Calculated properties

At the DFT-PBEsol level, PtPd [Pmmn] shows a lowest optical phonon at the zone centre (negative if imaginary) of 86.51 cm⁻¹, a mean linear thermal expansion coefficient at 300 K of 9.076 10⁻⁶/K, a mean Grüneisen parameter at 300 K of 2.377, a heat capacity at constant pressure at 300 K of 51.30 J/(mol K) and an entropy at 298.15 K of 76.16 J/(mol K).
According to PBEsol+DMFT, the (100) surface of CaFeSn3 [I4mm] (7.1 Å film) has an electronic heat capacity coefficient γ of 40.400 mJ/(mol K²).
According to DFT (r2SCAN), PdZn11In [No. 12] has an energy above hull of 78 meV/atom, a cohesive energy of 1.80 eV/atom, a states at Fermi level of 0.29 per eV per atom, an unenhanced Sommerfeld coefficient of 8.8 mJ/(mol K²) and a density of 7.75 g/cm³.
According to r²SCAN+U, V2MoSiO6 [No. 1] has a vibrational entropy (100 K) of 22 J/(mol K), a vibrational entropy (200 K) of 81 J/(mol K), a vibrational entropy (298 K) of 142 J/(mol K), a vibrational entropy (600 K) of 285 J/(mol K) and a vibrational entropy (1000 K) of 405 J/(mol K).
According to DFT (r2SCAN), Fe2P-type dimanganese phosphide (Mn2P) has an isochoric heat capacity (50 K) of 9.3 J/(mol K), an isochoric heat capacity (100 K) of 33.3 J/(mol K), an isochoric heat capacity (200 K) of 58.2 J/(mol K), an isochoric heat capacity (298 K) of 66.3 J/(mol K), an isochoric heat capacity (600 K) of 72.6 J/(mol K) and an isochoric heat capacity (1000 K) of 74.1 J/(mol K). Experiment gives it a heat capacity of 73.53 J/(mol K) (298.15 K, adiabatic calorimetry).
At the PBEsol+DMFT level, Ti4CoCu [P4/mmm] (+1% biaxial strain in the (110) plane, other dimensions held) shows an electronic heat capacity coefficient γ of 13.938 mJ/(mol K²).
According to DFT (r2SCAN), Ta3Al3C [No. 227] has a vibrational entropy (50 K) of 11.9 J/(mol K), a vibrational entropy (100 K) of 48.3 J/(mol K), a vibrational entropy (200 K) of 117.6 J/(mol K), a vibrational entropy (298 K) of 172.2 J/(mol K), a vibrational entropy (600 K) of 282.1 J/(mol K) and a vibrational entropy (1000 K) of 368.9 J/(mol K).
According to DFT (r2SCAN), AgTeO2(NO3) [Pbcn] has a vibrational entropy (50 K) of 29.6 J/(mol K), a vibrational entropy (100 K) of 75.2 J/(mol K), a vibrational entropy (200 K) of 146.4 J/(mol K), a vibrational entropy (298 K) of 198.4 J/(mol K), a vibrational entropy (600 K) of 310.4 J/(mol K) and a vibrational entropy (1000 K) of 404.0 J/(mol K).
At the r²SCAN, harmonic, at constant volume level, distrontium germanide (Sr2Ge) [No. 225] (element: Ge) shows a harmonic heat capacity at 298 K by r2SCAN of 73.2 J/(mol K).
At the r²SCAN+rVV10 level, Ag2MgGeTe4 [No. 121] shows an isochoric heat capacity (50 K) of 95.2 J/(mol K), an isochoric heat capacity (100 K) of 150.4 J/(mol K), an isochoric heat capacity (200 K) of 184.0 J/(mol K), an isochoric heat capacity (298 K) of 192.0 J/(mol K), an isochoric heat capacity (600 K) of 197.6 J/(mol K) and an isochoric heat capacity (1000 K) of 199.2 J/(mol K).
At the DFT (r2SCAN) level, LaAuIn2 [No. 139] shows an energy above hull of 59 meV/atom, a cohesive energy of 3.70 eV/atom, a states at Fermi level of 0.48 per eV per atom, an unenhanced Sommerfeld coefficient of 4.52 mJ/(mol K²), a density of 9.18 g/cm³ and a formation energy with spin-orbit coupling of -0.663 eV/atom.
At the r²SCAN+rVV10 level, Ba6Pd2TlBr3 [No. 12] shows an energy above hull of 52 meV/atom, a cohesive energy of 3.64 eV/atom, a states at Fermi level of 0.48 per eV per atom, an unenhanced Sommerfeld coefficient of 13.6 mJ/(mol K²), a density of 5.37 g/cm³ and a formation energy with spin-orbit coupling of -1.230 eV/atom.
According to r²SCAN+rVV10, ordered Ba0.5Sr0.5As [No. 189] has a vibrational entropy (50 K) of 13.0 J/(mol K), a vibrational entropy (100 K) of 35.4 J/(mol K), a vibrational entropy (200 K) of 65.8 J/(mol K), a vibrational entropy (298 K) of 84.8 J/(mol K), a vibrational entropy (600 K) of 119.2 J/(mol K) and a vibrational entropy (1000 K) of 144.6 J/(mol K).
According to r²SCAN, quasi-harmonic to first order, at constant pressure, with the electrons' part, if any, WOsBe [No. 46] has a heat capacity at constant pressure at 300 K by r2SCAN of 62.7 J/(mol K).
At the PBEsol+DMFT level, CaNiZnSi2 [No. 119] shows an electronic heat capacity coefficient γ of 4.685 mJ/(mol K²).
According to r²SCAN+rVV10, harmonic, at constant volume, trifluorosulfonium tetrafluoroborate ((SF3)(BF4)) [No. 160] has a harmonic heat capacity at 298 K by r2SCAN of 155.7 J/(mol K).